Computed values

Ga2AlN3 (gallium aluminum nitride) (space group P3m1) (+2% (0001) biaxial strain, out-of-plane dimension fixed) was studied in B3LYP, where its calculated bandgap equals 3.83 eV. In experiments on Ga2AlN3 (alloy, P63mc), the band gap is 4.09 eV (film, photoluminescence peak). BeTe (beryllium telluride) (space group F-43m) (6 GPa) was studied in PBE, where its calculated bandgap equals 1.74 eV. When BeTe (zinc blende, F-43m) at ambient pressure is measured, the band gap is 2.8 eV (300 K, indirect, optical reflection).